First-principles data

| Crystal | Space group | System | Theory | Remark | Result | experimental value |
|---|---|---|---|---|---|---|
| cubic boron arsenide | - | under biaxial strain of +3% in the (001) plane | PBEsol | - | mass per unit volume 5.002 g/cm³; average distance from each atom to its closest neighbor 2.100 Å; shortest bond length from B to its first coordination sphere 2.100 Å; longest B–X distance (X = first-shell neighbor) 2.100 Å; (001) out-of-plane strain -1.595 % | unstrained BAs (F-43m): density = 5.22 g/cm³ |
| cesium thallium aluminum hydride (Cs2TlAlH6) | Fm-3m, #225 | - | r2SCAN | - | m_e* 0.55 m_e | - |
| PbZnS2 | P-4m2 | - | PBEsol | without LO-TO splitting | ω_max(Γ) 282 cm⁻¹ | - |
| rubidium sodium hafnium fluoride (RbNaHfF6) | P4/nmm, #129 | - | HSE06 | - | calculated lowest direct bandgap 9.36 eV | - |
| Li-Sc-V-Sn compound Li2ScVSn2 | P-3m1, #164 | - | r2SCAN | - | E_f -0.42 eV atom⁻¹ | - |
| Ba2ZrTiO6 | Fm-3m | - | r2SCAN, of the electrons alone, at long wavelengths | - | refractive index 2.265; refractive index anisotropy (Δn) 0.000 | - |
| beta-lithium nitride | - | uniaxial strain ∥ [1-100]: -3% | PBEsol | - | shear modulus (VRH average) 50.76 GPa; polycrystalline Young's modulus (Hill) 123.7 GPa; elastic strain energy 3.180 meV per atom; axial stress under uniaxial loading (tensile positive) -4.262 GPa; Voigt-Reuss-Hill Poisson ratio ν_VRH 0.218 | - |
| ScP3O9 | R32 | - | r2SCAN | - | mass per unit volume 2.00 g/cm³; ΔE vs. competing phases 9 meV per atom; atomisation energy per atom 5.73 eV atom⁻¹ | ScP3O9 (I-43d): density = 2.53 g/cm³ (calculated from X-ray cell) |
| yttrium gold selenide (YAuSe2) | C2/m, #12 | - | r2SCAN+rVV10 | - | net spin moment 0.00 μB/atom | - |
| Ni2O3 (nickel(III) oxide) | R-3c, #167 | - | r2SCAN | - | largest atomic magnetic moment 0.94 Bohr magnetons; magnetization 0.52 T; magnitude of the spin polarisation of the Fermi-level density of states 100 %; magnetic energy difference ΔE = E_other − E_FM (lowest-energy other order) 8 meV per magnetic atom | - |
| Yb-Ga-Al compound YbGaAl | P63/mmc, #194 | - | r2SCAN | - | modulus of elasticity in shear 53 GPa; elastic modulus 123 GPa | - |
| SrCaPb | Pnma | - | HSE06 | - | V/N 36.0 Å^3/atom | volume = 35.84 Å³/atom (diffraction) |
| Rh-Nb-Ga compound Rh2NbGa | Fm-3m, #225 | - | PBE | - | mass per unit volume 10.04 g/cm³; atomisation energy per atom 5.76 eV atom⁻¹; total DOS at the Fermi energy 1.49 per eV per atom | - |
| Ba3Mg2Au2Te2 | R-3m | wavelength: 450, thickness: 10 | r2SCAN+rVV10, from the optical spectrum | - | intraband plasma frequency 2.29 eV | - |
| BaAlSiH | P3m1, #156 | - | HSE06 | - | E_f -0.51 eV atom⁻¹ | - |
| Y4ZrIn3 | P-31m | - | r2SCAN | - | net spin moment 0.00 μB/atom | - |
| BiBr3 (bismuth bromide) | C2/m, #12 | - | DD-r2SCANH with spin-orbit coupling | - | calculated bandgap 3.15 eV | - |
| Tl4YAgTe4 | P21/m | - | HSE06 | - | calculated bandgap 0.92 eV | - |
| barium iron oxide (BaFeO3) | Cm, #8 | - | r2SCAN+U | - | mass per unit volume 5.97 g/cm³; ΔE vs. competing phases 11 meV per atom | BaFeO3 (perovskite type): density = 6.303 g/cm³ (X-ray cell volume) |
| Hf3Si3N8 | Pm | - | rSCAN | - | calculated direct gap E_g,dir 2.619 eV | - |
| thallium protactinium selenide (TlPaSe3) | Pnma, #62 | - | r2SCAN+rVV10 | - | mass per unit volume 7.36 g/cm³; ΔE vs. competing phases 15 meV per atom; atomisation energy per atom 4.66 eV atom⁻¹ | - |
| CuAu-ordered Ga2AsP | - | - | PET-OMAD-S (machine-learned potential) | - | V/N 21.4 Å^3/atom | - |
| KBe2F5 | P321 | - | r2SCAN+rVV10 | - | mass per unit volume 2.53 g/cm³; ΔE vs. competing phases 5 meV per atom; atomisation energy per atom 5.09 eV atom⁻¹ | - |
| CsHF2 | Immm | - | r2SCAN | - | E_f -2.40 eV atom⁻¹ | CsHF2 (I4/mcm): formation enthalpy = -923.9 kJ/mol, or -2.394 eV/atom (298.15 K, evaluated thermochemical table) |
| Li3Nb2S4Cl | R-3m, #166 | - | r2SCAN | - | bulk modulus K 76 GPa | - |
| thallium magnesium chloride (Tl2Mg3Cl6) | P-3m1, #164 | - | r2SCAN+rVV10, from the optical spectrum | - | intraband plasma frequency 3.46 eV | - |
| Os-Fe-Sn compound Os2FeSn | Fm-3m, #225 | - | r2SCAN | - | largest atomic magnetic moment 3.35 Bohr magnetons; magnetization 0.84 T; magnitude of the spin polarisation of the Fermi-level density of states 27 %; magnetic energy difference ΔE = E_other − E_FM (lowest-energy other order) 102 meV per magnetic atom | - |
| yttrium gallium aluminum silicide (Y5GaAl2Si7) | I41, #80 | - | r2SCAN | - | E_f -0.63 eV atom⁻¹ | - |
| sodium lithium tantalum sulfide (Na2LiTaS4) | I-42m, #121 | - | HSE06 | - | calculated lowest direct bandgap 3.18 eV | - |
| K-Zn-Bi compound K4ZnBi2 | C2221, #20 | - | r2SCAN+rVV10 | - | mass per unit volume 3.81 g/cm³; ΔE vs. competing phases -25 meV per atom; atomisation energy per atom 1.96 eV atom⁻¹ | - |
| AlF3 (aluminum fluoride) | Fd-3m, #227 | - | r2SCAN+rVV10 | - | E_f -3.87 eV atom⁻¹ | AlF3 (R-3c): formation enthalpy = -1504 kJ/mol (298 K) |
| TaNb | Pm-3m | - | PBE | - | calculated bandgap 0.00 eV | - |